Calculated properties

HSE06 gives rhombohedral ordered Mg₀.₄Zn₀.₆Se (R3m) a calculated smallest direct gap of 2.672 eV. AM05 predicts that Rb2Li2ThO4 (C2/m) has a calculated smallest direct gap of 3.786 eV. As measured, ZrSe2 (P-3m1) has a smallest direct gap of 1.61 eV. r²SCAN+D3(BJ) gives rhombohedral ZrSe₂ (R-3m) a calculated smallest direct gap of 1.385 eV. LDA gives rhombohedral MgHfO₃ (R-3) a calculated smallest direct gap of 4.931 eV. Measurements on unstrained MgSiO3 (enstatite, Pbca) find a band gap of 8.8 eV (300 K, normal-incidence specular reflectance). r2SCAN gives orthorhombic MgSiO₃ (Pbca) (+1.5% shear strain between [010] and [001]) a calculated smallest direct gap of 5.690 eV. HISS+SOC gives orthorhombic ordered Hg₀.₂₅Zn₀.₇₅Te (Amm2) a calculated smallest direct gap of 1.504 eV. LDA predicts that trigonal In₇GaSe₄S₄ (P3m1) has a calculated smallest direct gap of 0.420 eV. r2SCAN predicts that triclinic RbSO₄F (P-1) has a calculated smallest direct gap of 3.200 eV. GW (G₀W₀@PBE) predicts that an atomically thin sheet of trigonal SbSeCl (P3m1) (1 layer) has a calculated smallest direct gap of 2.975 eV. r2SCAN gives Al3InAs4 (P-43m) (at 3 GPa) a calculated smallest direct gap of 1.886 eV. HISS predicts that monoclinic Cd₂HgSe₂Te(010) (Cm) (6.6 Å film) has a calculated smallest direct gap of 2.280 eV. HSEsol gives AuAlTe2 (I-42d) a calculated smallest direct gap of 1.042 eV. HSE06+D3(BJ) predicts that HfZr2S6 (P-31m) has a calculated smallest direct gap of 2.428 eV. CAM-B3LYP gives Rb2CdF2I2 (I4/mmm) (-1% biaxial strain in the (001) plane) a calculated smallest direct gap of 6.430 eV. evGW0@r²SCAN gives monoclinic C₂F₄ (P2₁/c) (at 6 GPa) a calculated smallest direct gap of 9.688 eV. As measured, unstrained SrIn2O4 (tunnel structure, Pnma) has a band gap of 3.6 eV. PBEsol gives calcium ferrite-type SrIn₂O₄ (-3% biaxial strain in the (010) plane) a calculated smallest direct gap of 2.074 eV. PBEsol+SOC predicts that hexagonal Rb₂Ga₂SiGe (P-6m2) (+3% biaxial strain in the (0001) plane, other dimensions held) (remark: doubtful: the gap is so narrow that the bands may be crossed or inverted) has a calculated smallest direct gap of 0.154 eV. MN12-SX gives Ga7AlTeSe7 (P3m1) a calculated smallest direct gap of 1.472 eV. HSEsol gives monoclinic Ge₂Si₅C(010) (Cm) (5.5 Å film) (remark: doubtful: the cells may differ in a second way, such as a distortion that only some of them made, so their differences needn't come from the stated change) a calculated smallest direct gap of 0.474 eV. Measurements on LaTaN2O (alloy, Imma) find a band gap of 2.0 eV (optical measurement). HSE06 gives LaTaN2O (Pmc21) a calculated smallest direct gap of 2.465 eV and a hole mass (harmonic mean over directions) of 1.294 m_e. r2SCAN predicts that monoclinic Mg₃CdO₂S₂ (C2) (on the lattice of Mg3ZnO2S2) has a calculated smallest direct gap of 2.615 eV. GLLB-SC predicts that tetragonal Cu₂ZnO₄ (I4₁/a) (+1.2% biaxial strain in the (001) plane) has a calculated smallest direct gap of 1.206 eV. DD-RSH-CAM gives trigonal BaSrAl₂Ga₂O₈ (P-3) (+1% biaxial strain in the (0001) plane) a calculated smallest direct gap of 7.400 eV. HSE06 predicts that trigonal KNaGe₂As₂(11-20) (P3m1) (5.7 Å film) has a calculated smallest direct gap of 1.700 eV.